Computed values

Q: What does r2SCANh give for 3R-copper scandium oxide?
A: The V/N is 12.7 Å³ per atom.
When CuScO2 (R-3m) is measured, the volume is 12.75 Å³/atom (diffraction).

Task: estimate the an estimate of Ce³⁺'s light (PBEsol ΔSCF and a learned potential's force constants, scaled to measurement) result for Li4CaMg2Si2N6 in C2/m.
Answer: predicted energy of the 5d–4f luminescence of Ce³⁺ 1.61 eV

Task: estimate the DFT-r2SCAN result for Pd8SiBi2 in No. 12.
Answer: ρ × λ (worst axis) 27.1 ×10⁻¹⁶ Ω m²

Task: estimate the r2SCAN+rVV10 result for PbRbP in No. 156.
Answer: density of states effective mass for electrons 0.19 m₀, NC (300 K) 2.1e+18 cm⁻³, ΔE to next CB 2.27 eV, hole effective mass 0.56 m₀, effective hole mass for density of states calculations 1.7 m₀ and hole effective density of states (Nv) at 300 K 5.7e+19 cm⁻³

Q: What does DFT-HSE06 give for SnHg2KBr8 in No. 2?
A: The computed Eg^dir is 0.86 eV and the computed band gap with SOC is 0.82 eV.

Task: estimate the r2SCAN+rVV10 result for monoclinic ScTaO4(110)/orthorhombic BaMgF4(010).
Answer: W_sep 0.625 J m-2, shortest nearest-neighbour distance across the interface 2.15 angstrom and interface dipole potential 0.930 eV

Task: estimate the DFT-r2SCAN result for Fe6ScSi6 in No. 191.
Answer: real permittivity ε′ at 633 nm 3.8 and imaginary part of the dielectric function at 633 nm 20

Task: estimate the DFT (LDA) result for α-titanium (uniaxial strain ε = -2% along [0001]).
Answer: density of electronic states g(E) within roughly 0.2 eV on either side of the Fermi level 1.140 states/eV per atom, average Fermi velocity 2.660 10⁵ m/s, strain energy Es 2.837 meV atom⁻¹ and uniaxial stress σ (positive in tension) -3.029 GPa

Task: estimate the DFT-r2SCAN result for Ru4NbHf5 in No. 123.
Answer: formation energy from the elements -0.67 eV/atom

Task: estimate the DFT-r2SCAN result for ScBa2TeO6 in No. 225.
Answer: shear modulus of elasticity 89 GPa and Young's modulus 220 GPa

Q: What does DFT-HSE06 give for a Mg(In)^0 center in InMgCl3 in No. 221 (40 atoms/cell) (remark: doubtful: the cell's symmetry or starting geometry may have kept it from a lower structure)?
A: The computed maximum gap around the Fermi energy is 1.914 eV, the computed energy of the lowest unoccupied state relative to the highest occupied state is 1.651 eV, the total spin moment per cell is 1 μ_B and the largest atomic spin magnetic moment is 0.234 μ_B.

Q: What does a dielectric-dependent hybrid with spin–orbit coupling give for a BaZrO3/BaSnO3 heterostructure (substrate: BaZrO3(001))?
A: The valence-band offset (BaZrO3 minus BaSnO3) is 0.091 eV, the computed bandgap of BaZrO3 is 5.163 eV and the computed bandgap of BaSnO3 is 2.642 eV.